DFT results

Na2 O3 Ti1 [Cmc21] by DFT (r2SCAN) => total magnetic moment per atom 0.0 μ_B/atom
manganese(III) carbonate [P1] by r2SCAN+U => total magnetic moment per atom 0.3 μ_B/atom
CsPrZnTe3 [Cmcm] by HSE06+D3 (remark: 4f moments left out) => total magnetic moment per atom 0.0 μ_B/atom
Ca7 Mn5 O23 Sr1 Ti3 [P1] by r2SCAN+U => total magnetic moment per atom 0.4 μ_B/atom
Na3UNp2S6 [C2/m] by DFT (r2SCAN) => total magnetic moment per atom 0.0 μ_B/atom
Fe2 O7 Rb8 [P21/c] by r2SCAN+U => total magnetic moment per atom 0.0 μ_B/atom
TlMnF4·H2O [C2/c] by r2SCAN+U => total magnetic moment per atom 0.0 μ_B/atom
Ni1 O4 Pb1 Zn1 [Imma] by r2SCAN+U => total magnetic moment per atom 0.0 μ_B/atom
Co1 Ge1 Mn2 [F-43m], uniaxially strained by +1.5% along [001], zero transverse strain by DFT (r2SCAN) => total magnetic moment per atom 2.2 μ_B/atom; vs measured: unstrained Co1 Ge1 Mn2 (F-43m): saturation moment per atom = 0.7475 μB (polycrystal, 5 K, SQUID)
copper(II) tantalate [C2/m] by DFT (r2SCAN) => total magnetic moment per atom 0.0 μ_B/atom
Hf2V4Fe3C3 [C2/c] by DFT (r2SCAN) => total magnetic moment per atom 0.0 μ_B/atom
Pb1 Sr2 [Pnma] by hybrid DFT (HSE06) => total magnetic moment per atom 0.0 μ_B/atom
Ag2 Ru1 V1 [P4/nmm] by DFT (r2SCAN) => total magnetic moment per atom 0.0 μ_B/atom
Cr2 O8 Ta1 Zr1 [Cmmm] by r2SCAN+U => total magnetic moment per atom 0.4 μ_B/atom
Bi1 Ir1 Sr4 [C2/c] by DFT (r2SCAN) => total magnetic moment per atom 0.0 μ_B/atom
Na6 Pd1 Si2 [R-3m] by DFT (r2SCAN) => total magnetic moment per atom 0.0 μ_B/atom
Sr2Ca2NF5 [Immm] by hybrid DFT (HSE06) => total magnetic moment per atom 0.0 μ_B/atom
La1 O3 Tl1 [P63/mmc] by hybrid DFT (HSE06) => total magnetic moment per atom 0.0 μ_B/atom
Ga1 Ge1 Mn2 [I4mm] by SCAN+rVV10 => total magnetic moment per atom 1.7 μ_B/atom
VCo3Ni12 [P4/mmm] by DFT (r2SCAN) => total magnetic moment per atom 0.0 μ_B/atom
manganese tetraboride [Pnnm], under uniaxial strain of -0.75% in the [001] direction by DFT-PBEsol => total magnetic moment per atom 0.1 μ_B/atom
O4 Ti1 V1 [I-4m2] by sX-LDA => total magnetic moment per atom 0.2 μ_B/atom
Co2 La1 (11-20) surface [P6/mmm], 9.7 Å thick by DFT (r2SCAN) => total magnetic moment per atom 0.8 μ_B/atom
Fe5 Mn3 W4 [P-6m2] by DFT (r2SCAN) => total magnetic moment per atom 0.7 μ_B/atom
Ir1 O12 Sm6 [R-3], with the lattice vectors of La6IrO12 by DFT-PBEsol => total magnetic moment per atom 1.7 μ_B/atom
CsK2Mg4Ga4(NO)F24·H2O [P1] by DFT (r2SCAN) => total magnetic moment per atom 0.0 μ_B/atom
W3MnRh4 [Pmm2] by DFT (r2SCAN) => total magnetic moment per atom 0.0 μ_B/atom
Ba3 Hf1 Ir2 O9 [P63/mmc] by DFT (r2SCAN) => total magnetic moment per atom 0.0 μ_B/atom
As2 Fe1 Na1 O6 [R3] by hybrid DFT (HSE06) (remark: not the ground state) => total magnetic moment per atom 0.5 μ_B/atom
Ag2 In1 O6 Sb1 [C2/c] by r2SCAN+rVV10 (remark: the magnetic order is undecided) => total magnetic moment per atom 0.0 μ_B/atom
LiCuTe [P63mc] by r2SCAN+rVV10 => total magnetic moment per atom 0.0 μ_B/atom
U3HfSb5 [P63/mcm] by r2SCAN+rVV10 => total magnetic moment per atom 0.0 μ_B/atom